DFT results

At the r2SCAN meta-GGA level, Ca$_2$IrInC in P4/mmm shows a formation energy relative to the convex hull of 47 meV atom⁻¹, a cohesive energy of the solid of 4.69 eV/atom, a DOS at the Fermi level of 0.24 per eV per atom, an unrenormalised electronic heat capacity coefficient of 2.80 mJ/(mol K²), a crystallographic density D$_x$ of 6.49 g/cc and a DFT+SOC formation energy of -0.427 eV/atom.
According to PBEsol+DMFT, layered perovskite Sr$_2$MoO$_4$ has an electronic heat capacity coefficient of 12.467 mJ/(mol K²). As measured, it has a Sommerfeld coefficient of 11.97 mJ/(mol K²) (below 10 K, by heat-pulse calorimetry, on a polycrystal).